Formula; Symmetry; Case; Theory; Average volume per atom [A^3/atom]; measured
PtCoCa2O6; P-1, no. 2; -; r2SCAN+U; 11.4; -
HfZn2O4; Pmn2_1, no. 31; -; DFT (r2SCAN); 12.1; -
dipalladium silicide; Fm-3m, no. 225; -; rSCAN; 15.4; Pd2Si (P-62m): volume 13.94 Å³/atom (diffraction)
BaFeAs2O8; C2, no. 5; -; r2SCAN+U; 14.1; -
RuNiGe2; Pmc2_1, no. 26; -; DFT (r2SCAN); 14.0; -
silver astatide; F-43m, no. 216; -; LDA+SOC; 35.3; -
Nb4Ta2CN2; C2, no. 5; -; SevenNet-0 (machine-learned potential); 13.9; -
ytterbium oxide selenide; P-3m1, no. 164; at 3 GPa; hybrid DFT (HSE06); 15.7; Yb2O2Se (P-3m1) at ambient pressure: volume 16.41 Å³/atom (diffraction)